NiV (Pm-3m) was studied in MEAM (force field), where its volume per atom equals 13.0 Å³/atom.
ReSTe (F-43m) (+3% biaxial strain in the (111) plane) was studied in DFT (PBEsol), where its volume per atom equals 21.9 Å³/atom. Experiment gives unstrained ReSTe (F-43m) a volume of 21.19 Å³/atom (diffraction).
Within PET-MAD-S 1.6 (machine-learned potential), AlGaSc2N4 (P4/mmm) is found to have a volume per atom of 10.2 Å³/atom.
Within r2SCAN meta-GGA, In2AuLa (Cmcm) is found to have a volume per atom of 24.7 Å³/atom.
Within r2SCAN meta-GGA, WSc2O6 (P321) is found to have a volume per atom of 11.7 Å³/atom.
Within r2SCAN meta-GGA, Ir9FeSc2 (P4/mmm) is found to have a volume per atom of 14.6 Å³/atom.
CsPmCr2O8 (P-3m1) was studied in r2SCAN meta-GGA, where its volume per atom equals 20.5 Å³/atom.
Within PET-MAD-S 1.6 (machine-learned potential), AuPtAg4 (P-3m1) (2 + 2 superlattice) is found to have a volume per atom of 17.0 Å³/atom.
ReMnSr2O6 (Fm-3m) was studied in CHGNet 0.3.0 (machine-learned potential), where its volume per atom equals 13.4 Å³/atom.
Cu2AgRu (Pmm2) was studied in PET-OMAD-S (machine-learned potential), where its volume per atom equals 13.3 Å³/atom.
Within r2SCAN meta-GGA, Y5Mg4Ru (P4/mmm) is found to have a volume per atom of 25.9 Å³/atom.
Ga2Mg4La (Cmmm) was studied in r2SCAN meta-GGA, where its volume per atom equals 22.9 Å³/atom.
Within r2SCAN meta-GGA, Al2FeVHf2 (Amm2) is found to have a volume per atom of 16.3 Å³/atom.
Within r²SCAN+rVV10, Al2TeSeCl2 (Cm) is found to have a volume per atom of 28.6 Å³/atom.
Within r²SCAN+rVV10, LaAt3 (Cmcm) is found to have a volume per atom of 42.2 Å³/atom.
Within r2SCAN meta-GGA, GaV3C (Cmcm) (at 3 GPa) is found to have a volume per atom of 11.8 Å³/atom.
Within r²SCAN+U, a random alloy of SrV0.5Ru0.5O3 (Pm-3m) is found to have a volume per atom of 11.8 Å³/atom.
CdRh3 (P63/mmc) was studied in HSE06 hybrid DFT, where its volume per atom equals 14.9 Å³/atom.
Within PET-OMATPES (a learned potential that was trained on r²SCAN), at its own relaxed structure and not DFT's, Au2Ti (I4/mmm) is found to have a volume per atom of 16.9 Å³/atom. Experiment gives it a volume of 16.74 Å³/atom (diffraction).
Cu3OCl (Cmme) was studied in r²SCAN+D4, where its volume per atom equals 16.2 Å³/atom.
Ni12Pr2As7 (P-6) was studied in r2SCAN meta-GGA, where its volume per atom equals 14.0 Å³/atom.
Within r2SCAN meta-GGA, Zn2Ba2B6O13 (P-1) is found to have a volume per atom of 12.2 Å³/atom. Measurements on it find a volume of 12.04 Å³/atom (300 K, diffraction).
W2CrRh9 (P4/mmm) was studied in r2SCAN meta-GGA, where its volume per atom equals 14.0 Å³/atom.
Within r²SCAN+U, VPb2OF6 (C2/c) is found to have a volume per atom of 14.7 Å³/atom. Experiment gives VPb2OF6 (C2/c) a volume of 14.54 Å³/atom (100 K, diffraction).